DFT results

r²SCAN gives LuRuSi (space group No. 62) a ρ_calc of 9.90 g/cm³, an energy above the convex hull of competing phases of -34 meV per atom, a cohesion energy of 6.00 eV/atom and a density of states at the Fermi level of 0.72 per eV per atom.
r²SCAN predicts that MgPdTe (space group No. 216) has a ρ_calc of 6.67 g/cm³, an energy above the convex hull of competing phases of 38 meV per atom, a cohesion energy of 3.44 eV/atom and a density of states at the Fermi level of 0.03 per eV per atom.
PBEsol, at 300 K with vibrations predicts that CeCoGe2 (space group No. 63) has a mean atomic volume at room temperature from the PBEsol functional with lattice vibrations of 17.75 Å³ per atom.
HSE gives KSbSr (space group No. 216) a calculated minimum vertical gap between the valence and conduction bands of 2.17 eV.
r2SCAN+rVV10 gives GaO4Sb (space group No. 14) a net magnetization of 0.0 μ_B/atom.
r²SCAN predicts that Cu26Sb (space group Fm-3m) has a shear modulus of 41 GPa and a modulus of elasticity of 114 GPa.
PBE+D3(BJ) gives a nanosheet of Bi2Sb2SeTe5 (space group No. 8) (layer number N = 1) a cleaving energy of 0.4 J/m2.
r2SCAN+rVV10 gives Cs6I3P (space group No. 167) a ρ_calc of 3.81 g/cm³, an energy above the convex hull of competing phases of 70 meV per atom and a cohesion energy of 2.41 eV/atom.
r2SCAN+rVV10 predicts that BF6HK2 (space group No. 160) has a ρ_calc of 2.49 g/cm³, an energy above the convex hull of competing phases of 70 meV per atom and a cohesion energy of 4.47 eV/atom.
r²SCAN gives CoS (space group No. 186) a net magnetization of 0.0 μ_B/atom.
r2SCAN+D4 gives Hf2I3Br3 (space group Pmmn) a formation enthalpy of -1.3 eV/atom.
PBE+D3(BJ) gives AgGeLi (space group No. 186) (constrained to the LiGaGe lattice) a calculated band gap Eg of 0.0 eV.
GGA-PBE predicts that the (110) face of AgCuNiSn (space group No. 216) (t_film = 6.7 Å) (remark: doubtful) has a D(E) averaged from about 0.2 eV below to about 0.2 eV above EF of 0.517 states/eV per atom.
r2SCAN+U predicts that Ba2FeO6Rh (space group No. 166) has a volume of 14 Å³ per atom.
r²SCAN predicts that BeZr (space group No. 63) has a formation enthalpy of -0.1 eV/atom.
r²SCAN predicts that Co2EuKO6 (space group No. 123) has a maximum local magnetic moment of 6.10 Bohr magnetons, a μ0M of 0.09 T, a magnitude of the spin polarisation P at the Fermi energy of 60 % and an E(lowest non-FM order) − E(FM) of -31 meV per magnetic atom.
phonons alone in PBEsol, at 300 K, with spin-orbit coupling gives LiIr (space group R3m) a phonon contribution to the electrical resistivity at room temperature, including spin-orbit effects of 16.04 micro-ohm cm and an electron λ_mfp (300 K, with SOC) of 7.2 nm.
r²SCAN predicts that CuMn2O4 (space group No. 74) has a ρ_calc of 5.48 g/cm³ and an energy above the convex hull of competing phases of 7 meV per atom. Measurements on CuMn2O4 (Fd-3m) find a density of 5.01 g/cm³.
phonons alone in r2SCAN, at 300 K gives ScNb2C2P (space group P63/mmc) a r2SCAN electron mean free path at room temperature of 11.6 nm.
GGA-PBEsol gives CdTe a calculated band gap Eg of 0.6 eV. Experimentally, it has a band gap of 1.51 eV (single crystal, 300 K, optical absorption).
r²SCAN gives rock-salt HLi a calculated band gap Eg of 3.6 eV.
r2SCAN+U gives AlCoLa2O6 (space group No. 225) a ρ_calc of 7.03 g/cm³ and an energy above the convex hull of competing phases of 4 meV per atom.
r2SCAN, from the Fermi surface gives N2TlZr (space group No. 194) a directionally averaged Drude plasma energy of 3.94 eV.
GGA-PBE gives STl (space group No. 140) a net magnetization of 0.0 μ_B/atom.